Calculated properties

Within DFT (r2SCAN), Eu3BiO7 in P-1 is found to have a formation energy relative to the convex hull of 0.0 meV per atom, a cohesive energy of 5.14 eV/atom, a crystallographic density D_x of 8.08 g/cc and a spin-orbit-corrected formation energy per atom of -2.505 eV/atom.
Within DFT (r2SCAN), WO(P2O7) in P2_1/c, no. 14 is found to have a formation energy relative to the convex hull of 23 meV per atom, a cohesive energy of 5.65 eV/atom, a crystallographic density D_x of 3.84 g/cc and a spin-orbit-corrected formation energy per atom of -2.234 eV/atom.
NaMgP in P4/nmm, no. 129 was studied in DFT (r2SCAN), where its formation energy relative to the convex hull equals 0.0 meV per atom, its cohesive energy equals 2.83 eV/atom and its crystallographic density D_x equals 2.00 g/cc.
Within r²SCAN+rVV10, C16H14CuIN2S3 in P-1, no. 2 is found to have a formation energy relative to the convex hull of 220 meV per atom, a cohesive energy of 4.87 eV/atom, a crystallographic density D_x of 2.00 g/cc and a spin-orbit-corrected formation energy per atom of 0.012 eV/atom.
tetragonal copper(I) sulfide was studied in DFT (r2SCAN), where its formation energy relative to the convex hull equals 25 meV per atom, its cohesive energy equals 3.78 eV/atom and its crystallographic density D_x equals 6.05 g/cc. When it is measured, the density is 5.93 g/cm³ (tetragonal, quenched high-pressure form, specific gravity). When Cu2S (phase not stated) is measured, the cohesive energy is 3.55 eV per atom (heats of formation).
WSe2 in P-6m2 was studied in r²SCAN+rVV10, where its formation energy relative to the convex hull equals 27 meV per atom, its cohesive energy equals 5.19 eV/atom, its crystallographic density D_x equals 8.39 g/cc and its spin-orbit-corrected formation energy per atom equals -0.562 eV/atom. In experiments on WSe2 (P63/mmc), the cohesive energy is 5.13 eV per atom (heats of formation) and the formation enthalpy is -190 kJ/mol, or -0.64 eV per atom (at 298 K). In experiments on WSe2 (hexagonal, P63/mmc), the density is 9 g/cm³.
Within r²SCAN+rVV10, BPSe4 in P222, no. 16 is found to have a formation energy relative to the convex hull of 57 meV per atom, a cohesive energy of 3.55 eV/atom and a crystallographic density D_x of 4.10 g/cc.
Within DFT (r2SCAN), Rb3GdF6 in C2/m is found to have a formation energy relative to the convex hull of 30 meV per atom, a cohesive energy of 4.66 eV/atom and a crystallographic density D_x of 4.08 g/cc.
Tl2IrF6 in P-3m1, no. 164 was studied in DFT (r2SCAN), where its formation energy relative to the convex hull equals 0.0 meV per atom, its cohesive energy equals 3.74 eV/atom, its crystallographic density D_x equals 8.07 g/cc and its spin-orbit-corrected formation energy per atom equals -1.880 eV/atom.
Within DFT (r2SCAN), AcCuAsH in P3m1, no. 156 is found to have a formation energy relative to the convex hull of 0.0 meV per atom, a cohesive energy of 4.12 eV/atom, a crystallographic density D_x of 8.43 g/cc and a spin-orbit-corrected formation energy per atom of -0.959 eV/atom.
Within DFT (r2SCAN), Li4PtCrO6 in C2, no. 5 is found to have a formation energy relative to the convex hull of 36 meV per atom, a cohesive energy of 4.57 eV/atom, a crystallographic density D_x of 5.88 g/cc and a spin-orbit-corrected formation energy per atom of -1.868 eV/atom.
Within r²SCAN+U, Na2NpVO6 in C2/m, no. 12 is found to have a formation energy relative to the convex hull of 123 meV per atom and a crystallographic density D_x of 5.93 g/cc.